Computed values

TlBa2YS5 (Cmc21, orthorhombic)
functional: r²SCAN+rVV10
cell volume per atom: 27 A^3/atom

MgZn4S5 (I-4m2)
functional: r²SCAN+rVV10
calculated Eg: 2.9 eV

Mg2HgZnS4 (R3m), R3m order with 30% unlike pairs
functional: hybrid DFT (HSE06)
calculated Eg: 2.1 eV

GaAl3N4 (Pm, monoclinic), C_N center, on the 1a site, fractional coordinates 0.39, 0, 1.0
functional: r²SCAN with HSE06 band edges
no-phonon line energy for electron trapping by the defect in charge state 0: 3.28 eV
relaxation energy E_rel (electron capture, initial charge 0): 0.73 eV
⟨ħω⟩ (e⁻ capture, initial q = 0): 78 meV
lower-bound estimate of the Huang–Rhys parameter S for electron trapping in charge state 0: 9.4
photoluminescence peak energy for radiative recombination of a conduction-band electron with the defect in charge state 0: 2.54 eV

film of monoclinic MoO2 (010) on cubic SrZrO3 (100)
functional: r²SCAN+rVV10 with HSE06 band edges
remark: this method failed a lab check: a barrier's change between two metals on one substrate
n-type Schottky barrier: 3.07 eV
p-type Schottky barrier: 1.78 eV

PdPt3Al4 (R3, rhombohedral)
functional: DFT (r2SCAN)
interband imaginary permittivity ε″ at 0.5 eV: 8.7
interband imaginary permittivity ε″ at 0.75 eV: 12
interband imaginary permittivity ε″ at 1 eV: 23
interband imaginary permittivity ε″ at 1.25 eV: 48
interband imaginary permittivity ε″ at 1.5 eV: 38
interband imaginary permittivity ε″ at 2 eV: 18

NiVTe (P-3m1, trigonal)
functional: r²SCAN+rVV10
cell volume per atom: 19 A^3/atom

La5O2NS4 (C2/m, monoclinic), (001) slab, top layer half a plane of S, then S and La, from the bulk band edges
functional: DFT (r2SCAN)
CBM depth below vacuum: 3.9 eV

CsAgBiBr5 (C2/c, monoclinic)
functional: r²SCAN+rVV10
avg. Bader vol. (Cs): 39.2 Å3
avg. Bader vol. (Ag): 25.3 Å3
avg. Bader vol. (Bi): 22.2 Å3
avg. Bader vol. (Br): 40.5 Å3

W2MoSi (P42/mmc, tetragonal)
functional: PET-OMAD-S (machine-learned potential)
ΔEf: -0.2 eV/atom

GaSCl (Pmn21, orthorhombic), for T = 300 K
functional: r²SCAN+rVV10
a-axis lattice thermal conductivity of a single 100 nm grain: 5.5 W/(m K)
intragrain lattice thermal conductivity along b for a grain size of 100 nm: 0.57 W/(m K)
grain-interior phonon thermal conductivity parallel to c at 100 nm grain size: 2.0 W/(m K)

UIrGa5 (P4/mmm, tetragonal)
functional: DFT (LDA)
cell volume per atom: 17 A^3/atom
measured: volume 17.96 Å³/atom (diffraction)